Calculated properties

crystal; space group; case; functional; result; experimental value
Th4ReAu; I422, tetragonal; -; DFT (r2SCAN); formation energy -0.18 eV/atom; -
ZrScCo4Si4; Cmmm, orthorhombic; -; DFT (LDA); bulk modulus 196 GPa; -
TlTe; R-3m; -; r2SCAN with spin-orbit coupling; inversion energy by r2SCAN (negative if inverted) -0.72 eV; -
Na2NiTe2; Cmc21, orthorhombic; gap: own, wavelength: 2000, thickness: 500; r2SCAN with independent particles and r2SCAN's gap; electronic permittivity by independent particles 9.74; -
AlTi4N3 MAX phase; -; -; DFT (PBEsol); net magnetic moment 0.00 μB/atom; -
Nb; -; uniaxial strain ε = -3% along [110]; DFT (r2SCAN); "density of states within about 0.2 eV of the Fermi level 1.425 states/eV per atom; mean Fermi velocity 5.842 10⁵ m/s; Drude plasma energy (mean over directions) 9.251 eV; resistivity times mean free path, ρλ (mean over directions) 3.969 10⁻¹⁶ Ω m²; uniaxial stress, positive in tension -0.993 GPa"; unstrained Nb (Im-3m): plasma energy = 7.91 eV (from infrared Drude fit, optical), product of resistivity and mean free path = 3.7 10⁻¹⁶ Ω m² (the empirical constant of Goodman and Kuhn)
Na2Te; Fm-3m; -0.8% uniaxial strain along [110]; PET-OMat-S (machine-learned potential); volume 32.8 Å³/atom; unstrained Na2Te (Fm-3m): volume = 32.60 Å³/atom (diffraction)
LaMg3N3; P63/m, hexagonal; -; a calculation of effective masses (r2SCAN on HSE06's structure, without spin-orbit coupling); "hole mass in the lightest direction 0.40 mₑ; hole mass in the heaviest direction 4.13 mₑ; holes' distance to the next band at their edge 0.44 eV; electrons' least distance to the next band, among the states near their edge 1.30 eV; holes' least distance to the next band, among the states near their edge 0.18 eV; mean mass of the heavier carrier in r2SCAN 1.01 mₑ"; -
NiH; Fm-3m; -; SevenNet-0 (machine-learned potential); volume 6.4 Å³/atom; -
monoclinic CuF2; P21/c, monoclinic; -; PBEsol+U; static dielectric constant 6.3; -
Co6Ga2Se6S3; F222; -; DFT (r2SCAN); formation energy -0.48 eV/atom; -
BiGaO3; R3c, rhombohedral; -; DFT (r2SCAN); "density 8.95 g/cm³; energy above competing phases 51 meV/atom; cohesive energy 4.38 eV/atom"; -
ScGaPAs; R3m, rhombohedral; cell parameters taken from InGaPAs; DFT (PBEsol); "mean distance to the nearest neighbour 2.429 Å; mean distance from the Sc site to its 4 nearest neighbours 2.541 Å"; -
AlB2-type MgB2; P6/mmm, hexagonal; -; DFT (LDA); density of states within about 0.4 eV of the Fermi level 0.225 states/eV per atom; -
Heusler TiRu2Al; -; -; WC; mean Fermi velocity 3.392 10⁵ m/s; -
layered alpha-LiAlO2; -; (11-20) biaxial strain, ε∥ = +1.6%, ε⊥ = 0; MACE-MPA-0 (machine-learned potential); "energy relative to the unstrained cell 4.843 meV/atom; mean in-plane stress, positive in tension 5.597 GPa"; -